DFT results

Crystal & Space group & Case & Functional & Remark & Result & measured \\
\hline
TlBiHgTe$_{3}$ & Cmcm, no. 63 & - & HSE & - & computed E$_{gap}$ 1.0 eV & - \\
fcc Ca & Fm-3m & +3% shear strain between [001] and [110] & GGA-PBEsol & doubtful & electron-phonon coupling parameter 0.146 & - \\
ordered Ta$_{0.5}$Nb$_{0.5}$S$_{2}$ & P2/m, no. 10 & - & optB86b-vdW & - & V/N 19 A^3/atom & - \\
CaAlSiH & P3m1, no. 156 & - & GGA-PBEsol & - & G$_{VRH}$ 41.18 GPa; VRH Young's modulus 99.40 GPa; stiffness matrix element C11 157.7 GPa; stiffness matrix element C12 52.04 GPa; stiffness matrix element C13 27.93 GPa; stiffness matrix element C33 54.95 GPa & - \\
BaNbF6 & P-1 & - & r²SCAN & the magnetic order is undecided & net magnetic moment μ 0.0 μ_B/atom & - \\
In2AlPAs2 & I-4m2 & on the lattice of In2GaPAs2 & GGA-PBEsol & - & conduction-band effective mass 0.05 m₀ & - \\
IrCuAl$_{2}$ & P4/mmm, no. 123 & on the lattice of NiCuAl2 & GGA-PBEsol & doubtful & electron-phonon coupling parameter 0.322 & - \\
zinc-blende boron monophosphide & - & -0.75% uniaxial strain along [111] & GGA-PBEsol & - & G$_{VRH}$ 165.4 GPa; VRH Young's modulus 376.6 GPa; E$_{strained}$ − E$_{unstrained}$ 1.009 meV per atom; σ (uniaxial, tension positive) -3.148 GPa; VRH Poisson's ratio 0.138 & unstrained BP (F-43m): shear modulus = 157 GPa (polycrystal, derived from nanoindentation modulus and X-ray bulk modulus), Young's modulus = 324 GPa, Poisson's ratio = 0.19 \\
K$_{2}$Na(BF$_{4}$)$_{3}$ & P2$_{1}$, no. 4 & - & r2SCAN+rVV10 & - & V/N 15 A^3/atom & - \\
ordered AlAs$_{0.875}$Sb$_{0.125}$ & Pm, no. 6 & neutral Sb antisite on the As site (Sb$_{As}$) (site 6 of 7), 32-atom cell & HSE06+D3(BJ) & - & computed widest band gap in the vicinity of the Fermi level 1.905 eV; computed HOMO-LUMO energy gap ΔE$_{HL}$ 1.905 eV & - \\
Ru$_{2}$RhAg & P3m1, no. 156 & - & r²SCAN & - & compression modulus 225 GPa & - \\
NiAs-type IrSn & P6$_{3}$/mmc, no. 194 & (20-21) surface & GGA-PBE & - & surface energy σ 1.4 J m-2 & - \\
sellaite (magnesium difluoride) & - & +2% uniaxial strain along [001] & GGA-PBEsol & - & conduction-band effective mass 0.52 m₀ & - \\
NaOsO$_{3}$ & Fd-3m, no. 227 & - & r²SCAN & - & density 6.63 g cm⁻³; E$_{coh}$ 4.92 eV atom⁻¹ & - \\
Cs$_{2}$LiAgH$_{4}$ & F-43m, no. 216 & - & HSE & - & net magnetic moment μ 0.0 μ_B/atom & - \\
Zr$_{3}$Os & I-42m, no. 121 & - & r²SCAN & - & V/N 21 A^3/atom & - \\
In$_{3}$AlGa$_{2}$S$_{3}$Se$_{3}$ & Cm, no. 8 & 2D slab, 3 layers & PBE+D3(BJ) & - & cleavage energy E$_{cl}$ 0.3 J m-2 & - \\
Ni7In2Si8O26 & P1 & compare: mixture & DFT-LDA & - & V$_{0}$ (LDA) 9.76 A^3/atom; LDA formation energy -2.138 eV atom⁻¹; maximum local magnetic moment (LDA) 1.53 μB & - \\
KCuMnS2 & Cmmm & - & GGA-PBE & - & V/N 20 A^3/atom & - \\
Zn$_{8}$(ClO$_{4}$)(NO$_{3}$)$_{15}$ & R3, no. 146 & - & HSE & - & computed E$_{gap}$ 4.4 eV & - \\
alpha-germanium(II) telluride & R3m, no. 160 & - & r²SCAN & - & compression modulus 32 GPa & bulk modulus = 36.7 GPa (resonant ultrasound spectroscopy at room temperature) \\
fergusonite yttrium orthotantalate & C2/c, no. 15 & - & r²SCAN & - & formation energy -3.6 eV atom⁻¹ & formation enthalpy = -2067 kJ/mol (powder, 298 K, oxide melt solution calorimetry) \\
marcasite-type ruthenium diarsenide & - & -2.25% biaxial strain in the (100) plane, other dimensions held & GW (G₀W₀@PBEsol) & - & computed E$_{gap}$ 0.8 eV & unstrained RuAs2 (Pnnm): band gap = 0.8 eV (powder, 300 K, optical reflectance) \\
Y$_{3}$Pt$_{2}$HgIn$_{3}$ & P-62m, no. 189 & - & r²SCAN & - & density 9.84 g cm⁻³; E$_{coh}$ 4.42 eV atom⁻¹; DOS at the Fermi level 0.33 per eV per atom & - \\